{"formula": "C16H24Mn2N2O10", "sg": "P-1, No. 2", "xc": "r2SCAN+rVV10", "elastic constant (C45) [GPa]": 3.9, "elastic constant (C46) [GPa]": 2.2, "elastic constant (C56) [GPa]": 2.6}
{"formula": "AgGa6Al5", "sg": "C2/m, No. 12", "xc": "r2SCAN", "width of hyperbolic range [eV]": 0.00, "mean interband ε2 from 800 to 2500 nm": 77}
{"formula": "CuSbTeSe", "sg": "P21/m", "xc": "an independent-particle absorption spectrum (r2SCAN, shifted to HSE06's gap)", "calculated height of the onset of absorption above the band gap [eV]": 0.23, "birefringence at 589 nm": 0.548, "refractive index at 589 nm": 4.90}
{"formula": "Ba2GaGeN", "sg": "P2_1/m, No. 11", "case": "T/K = 300", "xc": "r2SCAN+rVV10", "lattice thermal conductivity [W/(m K)]": 2.8, "isotopically pure lattice thermal conductivity [W/(m K)]": 2.8, "lattice thermal conductivity in 100 nm grains [W/(m K)]": 1.9, "lattice thermal diffusivity [mm²/s]": 1.9, "isochoric heat capacity [MJ/(m³ K)]": 1.45, "heat capacity weighted anharmonic linewidth percent of frequency": 2.1}
{"formula": "Cs3RhF6", "sg": "Fm-3m, No. 225", "xc": "PBEsol+DMFT", "largest lasting moment of a d shell in the paramagnet [μB]": 0.000, "largest instantaneous moment of a d shell [μB]": 0.796}
{"formula": "Sr3Pd4Bi4", "sg": "Immm, No. 71", "xc": "r2SCAN+rVV10", "plasma frequency [eV]": 3.38, "rms Fermi velocity [×10⁵ m/s]": 4.92, "resistivity times mean free path [×10⁻¹⁶ Ω m²]": 22.7, "lowest plasma frequency [eV]": 2.65, "highest plasma frequency [eV]": 3.90, "resistivity times mean free path along best axis [×10⁻¹⁶ Ω m²]": 18.7}
{"formula": "CsKHgCl4", "sg": "P2_1/m, No. 11", "xc": "HSE06", "calculated least direct gap [eV]": 4.17, "calculated band gap with spin-orbit coupling [eV]": 4.15, "calculated least direct gap with spin-orbit coupling [eV]": 4.15}
{"formula": "ScPO4·2H2O", "sg": "P21/c", "xc": "r2SCAN", "electron density of states mass [m_e]": 9.6, "effective density of conduction states at 300 K [per cm³]": 7.5e+20, "distance to the next conduction band [eV]": 0.00, "hole mass [m_e]": 5.0, "hole density of states mass [m_e]": 5.8, "effective density of valence states at 300 K [per cm³]": 3.5e+20}
{"formula": "La3Ir0.75Nb0.25O7", "sg": "Cmcm, No. 63", "case": "random solid solution", "xc": "r2SCAN", "mean sizes of spin moments in atomic spheres (Ir) [μB]": 0.79, "mean sizes of spin moments in atomic spheres (O) [μB]": 0.06}
{"formula": "YbIr2", "sg": "Fd-3m, No. 227", "case": "lutetium-on-ytterbium substitution, site fraction 1/8", "xc": "OFR2", "remark": "doubtful: it includes the strain energy of another functional's geometry", "substitution energy [eV]": -0.58}
{"formula": "Lu2AsBi", "sg": "R-3m, No. 166", "xc": "r2SCAN", "formation energy [eV/atom]": -1.28}
{"formula": "MgNi6Zn5", "sg": "Immm", "xc": "r2SCAN", "unscreened plasma energy of free electrons [eV]": 5.82, "least unscreened plasma energy over polarisations [eV]": 4.81, "lowest plasmon [eV]": 13.04, "plasmonic quality −ε1/ε2 at 633 nm": 0.58, "sunlight absorbed by an opaque piece [%]": 37, "daylight through a 10 nm film [%]": 36}
{"formula": "α-Na2CuP2O7", "xc": "r2SCAN+U", "mean Bader basin volume (Na) [Å³]": 8.6, "mean Bader basin volume (Cu) [Å³]": 11.2, "mean Bader basin volume (P) [Å³]": 2.9, "mean Bader basin volume (O) [Å³]": 16.6}
{"formula": "alpha-BaZn2As2", "sg": "Pnma", "xc": "r2SCAN", "elastic constant (C44) [GPa]": 33.2, "elastic constant (C55) [GPa]": 30.6, "elastic constant (C66) [GPa]": 41.4}
{"formula": "NiRhIn2", "sg": "Fm-3m", "xc": "r2SCAN+rVV10", "energy above competing phases [meV/atom]": 79}
{"formula": "PtN2O2", "sg": "R-3m, No. 166", "xc": "rev-vdW-DF2", "bulk modulus [GPa]": 42}
{"formula": "Ti3Fe2Rh", "sg": "P4/mmm", "xc": "r2SCAN", "volume [Å³/atom]": 13.7}
{"formula": "ZnGa2Te2S2", "sg": "P1, No. 1", "case": "n-type carriers", "xc": "r2SCAN + SOC", "highest power factor over relaxation time (300 K) [×10¹⁰ W/(m K² s)]": 9.9, "highest power factor over relaxation time (600 K) [×10¹⁰ W/(m K² s)]": 34, "highest power factor over relaxation time (900 K) [×10¹⁰ W/(m K² s)]": 59}
{"formula": "amorphous Sn0.8Ga0.2O1.9 on a Si substrate", "xc": "r2SCAN", "remark": "a learned potential made the glass; this method failed its lab check", "insulator density [g/cm³]": 5.925, "insulator's optical permittivity": 3.996}
{"formula": "Cd2MnPuO6", "sg": "R-3, No. 148", "xc": "r2SCAN+U", "field gradient Vzz (Cd) [×10²¹ V/m²]": 16.6, "field gradient's asymmetry (Cd)": 0.00, "field gradient Vzz (Mn) [×10²¹ V/m²]": -0.30, "field gradient's asymmetry (Mn)": 0.00, "quadrupole coupling size (Mn) [MHz]": 2.38, "highest NQR line (Mn) [MHz]": 0.714}
{"formula": "a-LaAlO3", "case": "tellurium-on-aluminum substitution, averaged over sites", "xc": "HSE06", "remark": "this method failed its lab check; a learned potential made the glass", "effective correlation energy U (charge +2) [eV]": -1.24, "effective correlation energy U (charge +1) [eV]": 2.61}
{"formula": "Sr2SnTeSe5", "sg": "Cmc2_1, No. 36", "xc": "r2SCAN+rVV10", "field gradient Vzz (Sn) [×10²¹ V/m²]": -7.84, "field gradient's asymmetry (Sn)": 0.76, "field gradient Vzz (Te) [×10²¹ V/m²]": -63.0, "field gradient's asymmetry (Te)": 0.05}
{"formula": "HfTi2S6", "sg": "P-31m, No. 162", "case": "T/K = 300", "xc": "r2SCAN+rVV10", "cubic forces at classical thermal displacements percent of harmonic": 17, "four phonon percent of heat carrying phonons scattering": 12, "tunnelling percent of conductivity": 6}
{"formula": "BaNi2SbAs", "sg": "I4mm, No. 107", "xc": "LDA", "remark": "doubtful: it includes the strain energy of another functional's geometry", "formation energy [eV/atom]": -0.60}
{"formula": "MoCoNi2", "sg": "I-4m2", "xc": "r2SCAN", "reflectance (450 nm) [%]": 69, "reflectance (550 nm) [%]": 64, "reflectance (633 nm) [%]": 62, "reflectance (650 nm) [%]": 62}
{"formula": "C7H4N2F2", "sg": "P-1", "xc": "HSE06", "calculated band gap [eV]": 4.66}
{"formula": "C18H32N8O6PtS4", "sg": "P-1, No. 2", "xc": "r2SCAN+rVV10", "cohesive energy with spin-orbit coupling [eV/atom]": 4.43}
{"formula": "CsCl2", "sg": "I4/mmm", "case": "-0.5% uniaxial strain along [100]", "xc": "r2SCAN", "static dielectric constant": 9.2}
{"formula": "huntite-type NdGa3(BO3)4", "experiment": "volume 9.77 Å³/atom (diffraction)", "xc": "HSE06", "volume [Å³/atom]": 9.8}
{"formula": "IrPdSb", "sg": "P2_1/m, No. 11", "xc": "r2SCAN", "unscreened plasma energy of free electrons [eV]": 3.04, "least unscreened plasma energy over polarisations [eV]": 2.89, "lowest plasmon [eV]": 20.87, "sunlight absorbed by an opaque piece [%]": 46, "daylight through a 10 nm film [%]": 17, "width of hyperbolic range [eV]": 0.00}
{"formula": "β-Sn", "xc": "HSEsol", "density of states within about 0.2 eV of the Fermi level [states/eV per atom]": 0.411, "mean Fermi velocity [10⁵ m/s]": 14.46}
{"formula": "GdPaRu2", "sg": "P4/mmm, No. 123", "xc": "r2SCAN", "wavelength (dip in reflectance) [nm]": 620, "reflectance (dip in reflectance) [%]": 51}